Computed values

formula, symmetry, system, functional, remark, result, lab value
MnVO2, "R-3m, no. 166", -, r²SCAN+U, -, enthalpy of formation -2.05 eV per atom, -
Nb3AlB8, "P6/mmm, no. 191", -, DFT (r2SCAN), -, shear modulus 169 GPa; elastic modulus 415 GPa; Poisson's ratio (μ) 0.23; volumetric mass density 5.97 g/cm³; bulk modulus (K) 254 GPa; Ranganathan–Ostoja-Starzewski anisotropy index 0.74, -
ScZrZn4, F-43m, -, DFT (r2SCAN), -, enthalpy of formation -0.35 eV per atom, -
Rh2ZnPdBi8, "I4/mmm, no. 139", -, DFT (PBEsol), -, length of lattice vector a 6.723 angstrom; lattice parameter c 13.50 angstrom; volumetric mass density 11.15 g/cm³; mean nearest-neighbour (NN) spacing 2.891 angstrom, -
Ba3Rh2HfO9, "P-3m1, no. 164", -, DFT (r2SCAN), -, total magnetic moment per atom 0.13 μB per atom, -
yttrium(III) telluride, "R-3m, no. 166", -, DFT (r2SCAN), -, enthalpy of formation -1.62 eV per atom, -
Ti5Si (01-12), "R32, no. 155", "Ti-terminated, with Ti and Ti beneath", DFT (r2SCAN), -, WF 3.68 eV, -
Ti4GaC2, "Cmcm, no. 63", -, DFT (r2SCAN), -, shear modulus 121 GPa; elastic modulus 296 GPa, -
Y2ScInO, "P4/mmm, no. 123", -, DFT (PBEsol), -, DOS near E_F (about ±0.2 eV) 0.663 states/eV per atom; G_VRH 55.99 GPa; Hill-averaged Young's modulus 140.2 GPa; elastic stiffness c11 173.1 GPa; elastic stiffness c12 34.18 GPa; elastic stiffness c13 66.72 GPa, -
double perovskite Cs2BiCuCl6, Fm-3m, -, r²SCAN+rVV10, -, electron occupation of the 5p subshell per cesium atom 6.0; normalized first moment of the occupied Cs 5p projected density of states about the VBM -8.38 eV; electron occupation of the 6s subshell per bismuth atom 2.0; normalized first moment of the occupied Bi 6s projected density of states about the VBM -10.78 eV; electron occupation of the 6p subshell per bismuth atom 1.9; electron occupation of the 3d subshell per copper atom 9.8, -
SrAgO2, "C2/m, no. 12", -, DFT (r2SCAN), -, lowest Γ-point phonon frequency excluding acoustic modes (imaginary reported as negative) 61.44 cm-1, -
C14H19IN2, "P-1, no. 2", -, r²SCAN+rVV10, -, "density of states effective mass for electrons 10 m_0; CB effective density of states at 300 K 8.5e+20 cm⁻³; splitting between the lowest and second-lowest conduction bands 0.00 eV; hole effective mass m_h* 22 m_0; m*_DOS,h 13 m_0; hole effective density of states (Nv) at 300 K 1.2e+21 cm⁻³", -
La2CrO6, C2/c, -, DFT (r2SCAN), -, second-order elastic constant C11 140 GPa; second-order elastic constant C12 97.3 GPa; second-order elastic constant C13 81.2 GPa; second-order elastic constant C22 158 GPa; second-order elastic constant C23 81.5 GPa; second-order elastic constant C33 161 GPa, -
ZnPdP2O7, "Imma, no. 74", -, r²SCAN shifted to the HSE06 gap, -, calculated blueshift of the absorption onset from the bandgap 1.88 eV; direct-transition absorption onset at α = 10 × 10⁴ cm⁻¹ 5.04 eV; absorption coefficient at 589 nm from direct transitions 0.00 per μm; theoretical maximum power conversion efficiency of a 0.5 μm thick solar cell from direct absorption 2.2 %, -
BaGe2NbN5, "R3m, no. 160", -, DFT (r2SCAN), -, mean atomic volume 13.6 Å^3/atom, -
NaSm(SeO3)(SeO4), "P21/c, no. 14", -, DFT (r2SCAN), 4f levels left out, bandgap pressure coefficient α_P 63.0 meV/GPa; calculated volumetric deformation potential of the energy gap -3.05 eV; calculated a_V (lowest direct gap) -3.05 eV; bulk modulus (K) 48.4 GPa, -
α-bismuth(III) selenide, -, -, "vdW-DF3-opt2, Reuss's bound, as under hydrostatic pressure", -, B_0 36 GPa, "bulk modulus = 32.9 GPa (powder, equation-of-state fit)"
ScAuAl, Pnma, -, DFT (r2SCAN), -, density of states at the Fermi energy 0.52 per eV per atom, -
V2O5(001) with a TaAs(101) overlayer, -, -, r²SCAN+rVV10, -, closest atomic contact across the interface 1.99 angstrom; interface dipole barrier -2.75 eV, -
Ba8Ca3Nb5O24, "I4/mmm, no. 139", -, DFT (r2SCAN), -, largest atomic magnetic moment 0.10 Bohr magnetons; net magnetization 0.02 T; Fermi-level spin polarization magnitude 80 %; energetic preference for ferromagnetism over the lowest-lying alternative ordering 4 meV per magnetic atom, -
Rb2CaCeS4, "P2/m, no. 10", -, r²SCAN+rVV10, -, avg. Bader vol. (Rb) 27.8 Å³; avg. Bader vol. (Ca) 13.6 Å³; avg. Bader vol. (Ce) 18.8 Å³; avg. Bader vol. (S) 34.0 Å³, -
TiSn15H64 (100), "P1, no. 1", -, r²SCAN+rVV10, -, specific surface energy 0.08 J m-2, -
Y2O2ClI, P4mm, on the lattice of La2O2ClI, WC, -, calculated VBM–CBM gap 3.38 eV, -
Sn2GeSi9, "P3m1, no. 156", -, DFT (PBEsol), -, lowest Γ-point phonon frequency excluding acoustic modes (imaginary reported as negative) 38.08 cm-1, -
half-Heusler ScPdSb, F-43m, "Ge on Sb's site, in the growth that favours it most", r²SCAN with HSE06 band edges, -, "E_f(q = 0, E_F = E_VBM) 0.14 eV; E_f(q = -1, E_F = E_VBM) 0.16 eV", -
Ti2N2F, "I4/mmm, no. 139", -, anisotropic Eliashberg theory in r²SCAN, -, superconducting transition temperature from anisotropic Eliashberg theory with the r2SCAN functional 8.4 K, -
Al3AsSe3, "Cm, no. 8", at 600 K, r²SCAN+rVV10, -, cubic anharmonic force as a percentage of the harmonic force at classical thermal displacements 24; percentage contribution of four-phonon processes to the scattering of heat-carrying phonons 21; percentage of κ_lat carried by phonon coherences 2, -
Ba5Ge2Br2, "Cmce, no. 64", -, r²SCAN+rVV10, -, average Bader charge of Ba 1.19 e; average Bader charge of Ge -2.07 e; average Bader charge of Br -0.91 e, -
Ag2HgSiTeS3, Cm, -, r²SCAN+rVV10 shifted to the HSE06 gap, -, long-wavelength index of refraction 2.72; electronic contribution to the dielectric constant 7.42; refractive index at a wavelength of 589 nm 3.03; long-wavelength Δn 0.171; Δn at 589 nm 0.395; direct-transition absorption onset at α = 1 × 10⁴ cm⁻¹ 1.62 eV, -
dicobalt boride, "I4/mcm, no. 140", -, optB86b-vdW, -, total magnetic moment per atom 0.65 μB per atom, saturation moment per atom = 0.507 μB (printed per 3d atom)
Na3LaAc2Te6, "C2/m, no. 12", -, rev-vdW-DF2, doubtful: it includes the strain energy of another functional's geometry, enthalpy of formation -1.40 eV per atom, -
CdZnTe2(100) [zincblende (110)] with an YB12(110) overlayer, -, -, r²SCAN+rVV10, this method failed a lab check: work of separation, ideal work of separation (W_sep) 1.13 J m-2, -